Computed values

[r²SCAN+rVV10] monoclinic Bi₃La₆SbAs₂ (C2/m): stiffness matrix element C11 = 134 GPa, stiffness matrix element C12 = 20.2 GPa, stiffness matrix element C13 = 23.3 GPa, stiffness matrix element C22 = 102 GPa, stiffness matrix element C23 = 54.7 GPa, stiffness matrix element C33 = 99.1 GPa
[r²SCAN] tetragonal Al₂Ag₂Y (I4/mmm): mean Bader charge on yttrium atoms = 1.69 e, mean Bader charge on silver atoms = -1.38 e, mean Bader charge on aluminum atoms = 0.53 e
[r²SCAN+rVV10] rhombohedral neptunyl difluoride (R3̄m), two-dimensional (2D) nanosheet, 2L: largest local spin magnetic moment μ_spin = 1.108 μ_B
[r²SCAN] trigonal WHfSrO₆ (P3̄1c), evaluated at temperature T = 300 K: κph = 3.8 W/(m K), monoisotopic lattice thermal conductivity = 3.8 W/(m K), lattice contribution to the thermal conductivity with 100 nm grains = 2.7 W/(m K), phonon thermal diffusivity = 1.7 mm²/s, CV per unit volume = 2.17 MJ/(m³ K), heat-capacity-weighted anharmonic phonon linewidth as a percentage of frequency = 2.7
[PBEsol] YZr2Ni (P4mm): electrical resistivity at 300 K = 51.6 micro-ohm cm
[r²SCAN] hexagonal Sn₃Zr₅S (P6₃/mcm): total DOS at the Fermi energy calculated with SOC = 0.39 per eV per atom
[r²SCAN] ScAu6Zn6 (Immm): B0 = 112 GPa
[r²SCAN+rVV10] monoclinic GeOF₂ (P2₁): heat of formation = -2.27 eV atom⁻¹
[r²SCAN shifted to the HSE06 gap] La3O3Se (R-3): refractive index n (λ → ∞) = 2.70, electronic contribution to the dielectric constant = 7.30, real refractive index (589 nm) = 1.91, long-wavelength refractive-index anisotropy = 0.016, 589 nm birefringence = 0.170, direct optical absorption onset E_onset at 1 μm⁻¹ = 0.95 eV
[HSE06 + spin-orbit coupling] orthorhombic In₅Sr₃ (Cmcm): thermopower S (undoped, T = 300 K) = 5 μV K⁻¹, thermopower S (undoped, T = 600 K) = 12 μV K⁻¹, thermopower S (undoped, T = 900 K) = 19 μV K⁻¹
[r²SCAN+rVV10 with HSE06 band edges] orthorhombic AlHg₂CuTe₄ (Pmn2₁), Fe_Cu defect, at the chemical potential limit most favorable to the defect: defect formation energy with EF halfway between the VBM and CBM = 0.67 eV
[r²SCAN+U] tetragonal triiron tetraoxide (I4₁/amd): highest magnetic moment on any atom = 4.00 μ_B, saturation magnetic polarisation Js = 0.91 T, energy by which FM order is favored over the best competing order = -104 meV per magnetic atom; vs measured: Fe3O4 (Fd-3m): ordered moment 3.82 μB (single crystal, for Fe, 298 K, A (tetrahedral) site, 1.2% Ti, room temperature uncertain); Fe3O4 (spinel, Fd-3m): saturation magnetisation 0.6 T (298 K)
[PBEsol+DMFT at 600 K] cubic RuCdBa₂O₆ (Fm3̄m): magnetic-ion character at the poorer band edge in DMFT, set to 0 if gapless or if a wide band determines the gap = 0.00 %
[PET-OMAD-S (machine-learned potential)] Hf2ScN (P63/mmc), +2.4% uniaxial strain along [11-20] (remark: without LO-TO splitting): maximum zone-center phonon frequency (no LO-TO splitting) = 509 cm^-1
[HSE06] BN (Fmm2), +6.75% shear strain between [001] and [100]: calculated Eg^dir = 5.920 eV; vs measured: BN (hexagonal (layered), P63/mmc): smallest direct gap 6.42 eV (film, 300 K, photocurrent excitation spectroscopy)
[HSE06] monoclinic NpBi₂Tl₃S₆ (C2/m): calculated minimum vertical gap between the valence and conduction bands = 1.32 eV
[r²SCAN + spin-orbit coupling] rhombohedral ReWScRa₄O₁₂ (R3m): spin splitting of the valence band = 0.00 meV, conduction band spin-splitting energy = 14 meV, spin-splitting parameter α of the conduction band = 0.10 eV Å
[r²SCAN] Sc4FePt (C2/c): number of electrons in occupied 3d states per Sc atom = 1.8, occupied Sc 3d band centre relative to EF = -1.67 eV, number of electrons in occupied 3d states per Fe atom = 6.9, occupied Fe 3d band centre relative to EF = -2.08 eV, number of electrons in occupied 5d states per Pt atom = 9.0, occupied Pt 5d band centre relative to EF = -3.86 eV
[r²SCAN] NbCo3B2 (P6/mmm): interband ε2 at 3 eV = 15, interband ε2 at 5 eV = 11
[r²SCAN] orthorhombic CuIr₂Gd₂ (Immm): abs. cross section per particle volume (small sphere in water, 400–700 nm) = 13 μm²/μm³, abs. cross section per particle volume (small sphere in water, 700–1350 nm) = 6.3 μm²/μm³
[r²SCAN shifted to the HSE06 gap] monoclinic OsNa₂O₅ (Cc): refractive index n (λ → ∞) = 2.12, electronic contribution to the dielectric constant = 4.51, real refractive index (589 nm) = 2.26, long-wavelength refractive-index anisotropy = 0.200, 589 nm birefringence = 0.255, Abbe's number = 10
[HSE06 + spin-orbit coupling] orthorhombic Ag₂GeTe₂S (Cmc2₁), electron transport: 600 K Seebeck coefficient when doped to 1e+18 carriers per cubic centimeter = -367 μV K⁻¹, 600 K Seebeck coefficient when doped to 1e+19 carriers per cubic centimeter = -199 μV K⁻¹, 600 K Seebeck coefficient when doped to 1e+20 carriers per cubic centimeter = -132 μV K⁻¹, 600 K Seebeck coefficient when doped to 1e+21 carriers per cubic centimeter = -74 μV K⁻¹
[r²SCAN+rVV10] C17H16O5 (P-1): E above hull = 275 meV atom⁻¹, cohesive energy of the solid = 5.00 eV atom⁻¹, crystal density = 1.46 g cm⁻³
[r²SCAN with independent particles and HSE06's gap, where absorption reaches 1 per μm] triclinic BiYCaSrO₆ (P1̄) (remark: by direct transitions alone, 0.35 eV above the indirect gap): photon energy at α = 1 × 10⁴ cm⁻¹ = 4.17 eV
[r²SCAN+rVV10] a-GeSbSe (atomic ratio Ge:Sb:Se = 28:17:55) (remark: a learned potential made the glass): average BEC of Ge = 2.19 e, average BEC of Sb = 2.45 e, average BEC of Se = -1.88 e
[r²SCAN] orthorhombic ZnCu₂SiTe₂Se₂ (Fmm2): stiffness matrix element C44 = 38.5 GPa, stiffness matrix element C55 = 40.0 GPa, stiffness matrix element C66 = 18.6 GPa
[r²SCAN] orthorhombic yttrium(III) fluoride (Pnma), Sᵢ diffusion, -2 charge state: migration barrier in the (1 0 0) plane = 1.15 eV, upper-bound migration barrier for 3D percolation = 1.24 eV
[r²SCAN] tetragonal HgNaRb₂F₆ (I4/m), (100)-oriented surface, film thickness 9.2 Å: work function Φ = 7.39 eV
[r²SCAN] YSc2Se (Cmcm): bare plasma frequency ωpl = 2.30 eV, √⟨v_F²⟩ = 2.77 ×10⁵ m/s, interconnect figure of merit ρλ = 27.3 ×10⁻¹⁶ Ω m², plasma frequency along the direction where it is lowest = 1.29 eV, ωp,max = 2.90 eV, best-axis ρλ = 17.1 ×10⁻¹⁶ Ω m²
[r²SCAN+U] tetragonal TaHfCrO₆ (P4₂nm): shear modulus = 111 GPa, modulus of elasticity in tension = 287 GPa, Poisson's ratio = 0.29, crystal density = 8.19 g cm⁻³, bulk modulus −V(∂P/∂V) = 228 GPa, universal elastic anisotropy index = 1.5
[HSE06] Ga3S4 (I41/amd), neutral H interstitial, 28-atom cell, S-rich (remark: doubtful: it includes the strain energy of another functional's geometry): formation energy E_f = 0.48 eV
[derived from AMSET without the carriers' screening of phonons (r²SCAN's bands fitted to HSE06's, with spin-orbit coupling), and from the phonons' Boltzmann equation (r²SCAN)] cubic Y₄C₃ (I4̄3d): peak n-type ZT at 600 K with the lattice thermal conductivity scaled from 300 K = 0.24